Calculated properties

When w-BN (at 16 GPa) is calculated with DFT-PBEsol, the single-crystal elastic constant C33 is 1176 GPa, the single-crystal elastic constant C44 is 349.7 GPa, the Poisson's ratio (Voigt–Reuss–Hill average) is 0.144, the longitudinal sound speed in the polycrystalline material is 16.56 km s⁻¹, the vt (polycrystal) is 10.68 km s⁻¹ and the Debye characteristic temperature from elastic data is 1958 K. Experimentally, BN (cubic, F-43m) at ambient pressure has a Poisson's ratio of 0.12. Experimentally, BN (wurtzite, P63mc) at ambient pressure has a longitudinal speed of sound of 16000 m/s (orientational average, inelastic X-ray scattering), a transverse speed of sound of 11450 m/s (orientational average, inelastic X-ray scattering) and a Debye temperature of 1400 K (300 K).
When Mn₄CdCu₃O₁₂ in Im3̄, #204 is calculated with DFT-r2SCAN, the volumetric mass density is 6.41 g/cc, the energy relative to the most stable decomposition products is 23 meV atom⁻¹ and the cohesive energy of the solid is 4.55 eV atom⁻¹.
We ran DFT-PBE on KBaPdH3 in P63/mmc and found that its calculated min. direct gap is 1.87 eV.
We ran DFT-HSE06 on ThBeO₃ in P2₁, #4 and found that its calculated E_gap is 5.90 eV.
When (C₆H₂O₂Cl₂)(Br₂) in P1̄, #2 is calculated with r2SCAN+D4, the energy relative to the most stable decomposition products is 301 meV atom⁻¹.
We ran DFT-r2SCAN on cinnabar (HgS) in P3221 and found that its high-frequency dielectric constant is 7.65. Experimentally, HgS (P3221) has an electronic permittivity of 8.4 (along c, optical measurement below the gap).
When LuRh6SiP3 in P-6m2 is calculated with DFT-r2SCAN, the cell volume per atom is 14.1 Å³/atom.
We ran r2SCAN+rVV10 on CsZn2AsH2 in P-3m1 and found that its calculated min. direct gap is 1.45 eV.
We ran r2SCAN+rVV10 on TlSbO₃ in P3̄1c, #163 and found that its magnetic moment is 0.00 μ_B/atom.
When ThIr5 in P6/mmm (compare: mixture) is calculated with LDA against the same mixture, the formation energy with respect to competing phases (LDA) is 50 meV atom⁻¹.
We ran VASP (PBE) on a 1.55 µm layer of doped (1 × 10¹⁵/cm³) Al₃GaSb₄ and found that its VBR is 32.9 V, its decimal logarithm of the current density due to tunnelling at breakdown is -10.8 A/cm², its electron-initiated impact ionisation threshold is 2.31 eV and its electron drift velocity at the onset of breakdown is 0.512 10⁷ cm/s.
When wurtzite BAs in P63mc is calculated with DFT-r2SCAN, the volumetric mass density is 5.21 g/cc, the energy relative to the most stable decomposition products is 30 meV atom⁻¹ and the cohesive energy of the solid is 4.62 eV atom⁻¹. In experiments on BAs (zincblende, F-43m), the density is 5.22 g/cm³ (300 K).